{"formula": "Sc5TiN4", "sg": "C2/m", "xc": "r²SCAN", "bulk modulus [GPa]": 147}
{"formula": "Sc3BO6", "sg": "Cmc21", "xc": "r²SCAN", "bulk modulus [GPa]": 175}
{"formula": "NaNbO2", "sg": "P63/mmc", "xc": "r²SCAN+rVV10", "bulk modulus [GPa]": 167}
{"formula": "CoGaAlO4", "sg": "P41", "xc": "r²SCAN+U", "bulk modulus [GPa]": 214}
{"formula": "MnPtNi4", "sg": "Cmmm", "xc": "SevenNet-l3i5 (machine-learned potential)", "bulk modulus [GPa]": 169}
{"formula": "Ti3MoCo4", "sg": "R-3m", "xc": "PET-OMat-S (machine-learned potential)", "bulk modulus [GPa]": 164}
{"formula": "Fe4BAs2", "sg": "I4/mcm", "xc": "r²SCAN", "bulk modulus [GPa]": 122}
{"formula": "orthorhombic perovskite neodymium scandate", "xc": "r²SCAN0", "bulk modulus [GPa]": 183}
{"formula": "Hg4Si3GeTe4", "sg": "P3m1", "xc": "rVV10", "bulk modulus [GPa]": 14}
{"formula": "CaAg4Al", "sg": "Cmmm", "xc": "r²SCAN", "bulk modulus [GPa]": 78}
{"formula": "PuTe3", "sg": "Cmcm", "xc": "r²SCAN+rVV10", "bulk modulus [GPa]": 45}
{"formula": "wolframite-type manganese tungstate", "xc": "r²SCAN0", "bulk modulus [GPa]": 148, "expt.": "bulk modulus = 131 GPa (single crystal, high-pressure single-crystal diffraction of Macavei and Schulz)"}
{"formula": "BaAl2ZrO6", "sg": "P21/c", "xc": "GGA-PBEsol", "bulk modulus [GPa]": 127}
{"formula": "Al4PAsSb2", "sg": "P-4m2", "xc": "GGA-PBEsol", "bulk modulus [GPa]": 65}
{"formula": "LaWB4", "sg": "P6/mmm", "xc": "r²SCAN", "bulk modulus [GPa]": 216}
{"formula": "Ag2Al2Se3S", "sg": "C2", "xc": "r²SCAN", "bulk modulus [GPa]": 57}